Calculated properties

TlMnCrS3 (space group #11) by HSE => theoretical band gap 1.52 eV
Bi2MnCrO6 (space group #1) by r²SCAN+U => other spins edge below the valence band top 1.00 eV, other spins edge above the conduction band bottom 1.51 eV
MgSnTe2 (space group #166) by r²SCAN+rVV10 => volume 29.2 Å³ per atom
barium cuprate(010) surface (space group #63), outermost layer Ba, subsurface 2 O, from the bulk band edges by HSE => surface ionization energy 3.78 eV
Ca4Bi2O (space group P21/m) by r²SCAN+rVV10 => field gradient Vzz (O) -0.81 ×10²¹ V/m², field gradient's asymmetry (O) 0.44, quadrupole coupling size (O) 0.504 MHz, highest NQR line (O) 0.146 MHz
MnTiO4 (space group #113) by r²SCAN+U => density 4.68 g/cm³, energy above competing phases 22 meV/atom
LaMgAuP2 (space group #156) by r²SCAN+SOC (remark: The undoped crystal's own electrons and holes change the coefficient by 10 μV/K or more up to 10¹⁸ per cm³ at 600 K and up to 10¹⁹ at 900 K, and the second set's often at heavier doping and lower temperature too. Those values hang on the gap, and on giving electrons and holes the same relaxation time. r2SCAN usually makes a gap too narrow. HSE06 gives these bands a gap of 0.81 eV) => undoped conductivity over relaxation time (300 K) 4.9e-05 ×10¹⁸ per Ω m s, undoped conductivity over relaxation time (600 K) 0.033 ×10¹⁸ per Ω m s, undoped conductivity over relaxation time (900 K) 0.37 ×10¹⁸ per Ω m s
Y2NbB6 (space group P6/mmm) by r²SCAN => states at the Fermi level per eV per atom of its element (Y 4d) 0.39, states at the Fermi level per eV per atom of its element (Nb 4d) 0.43, states at the Fermi level per eV per atom of its element (B 2p) 0.098
Li2MgGa (space group #216), pH: 7 by a Pourbaix diagram (r²SCAN, with tabulated energies of ions and oxides) => driving force to decompose in water at pH 7 and 1.23 V 4.82 eV per atom, share of its atoms other than O and H that dissolve or leave as gas at pH 7 and 1.23 V 75 %, volume of the solids with oxygen that it turns into at pH 7 and 1.23 V, over its own 0.4
BaPdAg2In (space group #44) by r²SCAN => colour CIELAB (L*) 82, colour CIELAB (a*) 2, colour CIELAB (b*) 6, colour CIELAB (C*) 7
Sr3Al2Si2 (space group Immm) by r²SCAN => rms displacement at 298 K (Si, a) 0.083 Å, rms displacement at 298 K (Si, b) 0.112 Å, rms displacement at 298 K (Si, c) 0.097 Å
Cs3Cd2SnCl9 (space group #164) by r²SCAN+rVV10 shifted to the HSE06 gap => theoretical onset above band gap 1.09 eV, onset of direct absorption at 10 per μm 3.41 eV, direct absorption at 589 nm 0.00 per μm, efficiency of an ideal solar cell 0.5 μm thick by direct absorption 1.1 %
Gd4CoCd (space group #216) by r²SCAN => net magnetic moment 0.00 μB per atom
corundum (aluminium oxide) by r²SCAN => shear strain at the peak stress 20 %, ideal shear strength of the (001) planes along a 18.1 GPa
CaLa3Fe2Ti2P2N6 (space group P4mm), double counting: fixed, bands: pbesol, kelvin: 600 by PBEsol+DMFT at 600 K with a fixed double counting, paramagnetic => paramagnet's gap by DMFT 0.0 eV, mass enhancement by DMFT 1.56, electronic heat capacity coefficient γ by DMFT, per formula unit 20.2 mJ/(mol K²), paramagnet's largest lasting local moment along one axis by DMFT 0.71 μB, largest instantaneous local moment along one axis by DMFT 1.93 μB
Mg3Pd2Ga9 (space group #71) by r²SCAN => unscreened plasma energy of free electrons 5.09 eV, least unscreened plasma energy over polarisations 4.60 eV, lowest plasmon 14.39 eV, plasmonic quality −ε1/ε2 at 633 nm 0.34, sunlight absorbed by an opaque piece 32 %, daylight through a 10 nm film 12 %
Mn2Fe3W(PO4)6 (space group #146), V_O^{0} center, oxygen chemical potential at its upper limit by r²SCAN+U => formation energy 4.49 eV
La3Au4Si4 (space group Immm) by r²SCAN => electrons per atom (filled shells, Si 3p) 3.0, band centre from the Fermi level (filled shells, Si 3p) -2.90 eV
NpBi3 (space group Pm-3m) by r²SCAN => ratio of the second-greatest to the greatest of the three principal plasma energies 0.99, share of sunlight that a flat surface absorbs 33 %, transmittance of daylight through a film 10 nm thick 15 %, plasmonic quality −ε1/ε2 at 633 nm 0.34, reflectance at 633 nm 68 %, contrast of the reflectance between polarisations at 633 nm 3 points
ZrTaC (space group C2/m) by r²SCAN => unscreened plasma energy of free electrons 3.40 eV, least unscreened plasma energy over polarisations 3.03 eV, lowest plasmon 19.23 eV, sunlight absorbed by an opaque piece 50 %, daylight through a 10 nm film 27 %, width of hyperbolic range 0.00 eV
CaMgPt2Ga2 (space group #164) by r²SCAN => elastic constant (C11) 189 GPa, elastic constant (C12) 93.4 GPa, elastic constant (C13) 50.2 GPa, elastic constant (C33) 86.8 GPa, elastic constant (C44) 28.4 GPa, elastic constant (C14) 7.4 GPa
itsiite (Ba2CaSi4B2O14) by r²SCAN => highest polar longitudinal frequency 1176 cm-1
BaSrMgAs2 (space group #36), at T = 600 K by r²SCAN+rVV10 => cubic forces at classical thermal displacements percent of harmonic 25, four phonon percent of heat carrying phonons scattering 9, tunnelling percent of conductivity 12
CsSH (space group Pnna), (001) surface by r²SCAN (remark: about 0.3 eV more on a face of like energy) => surface semilocal ionisation energy 4.48 eV, surface semilocal electron affinity 0.55 eV
lithium metagermanate (space group #12), V_O^{0} center by r²SCANh => change of the net moment by a vacancy 0.00 μB
BaSr3Np2N6 (space group C2/m) by r²SCAN => nearest neighbours (Np–N) 2.03 Å, nearest neighbours (Sr–N) 2.44 Å, nearest neighbours (Ba–N) 2.70 Å
LaMn4O(BO3)3 (space group #8) by r²SCAN+SOC => magnetic anisotropy constant 0.18 MJ/m³, magnetic anisotropy energy 0.059 meV per magnetic atom
Mn2TaAl(110) surface (space group #225), outermost layer Mn2TaAl, subsurface Mn2TaAl by r²SCAN => surface energy 2.00 J/m²
Ge3Si (space group #51), +1.5% (010) biaxial strain by rVV10 => lowest optical phonon at the zone centre (negative if imaginary) 67.47 cm⁻¹
Rb3Y3PuS8 (space group #166) by r²SCAN+rVV10 => field gradient Vzz (Rb) -6.18 ×10²¹ V/m², field gradient's asymmetry (Rb) 0.43, quadrupole coupling size (Rb) 20.0 MHz, highest NQR line (Rb) 10.3 MHz, field gradient Vzz (Y) 2.57 ×10²¹ V/m², field gradient's asymmetry (Y) 0.05
9R-barium ruthenate(10-11) surface, outermost layer half a layer of BaO, subsurface Ba, from the bulk band edges by r²SCAN => surface electron affinity 2.56 eV
interface between Ba(110) and β-NaFeO2-structured MgSiN2(100) by r²SCAN+rVV10 (remark: this method failed its lab check) => work of separation 1.65 J/m², work of adhesion (at most twice the metal's surface energy) 0.80 J/m², contact angle 0 degrees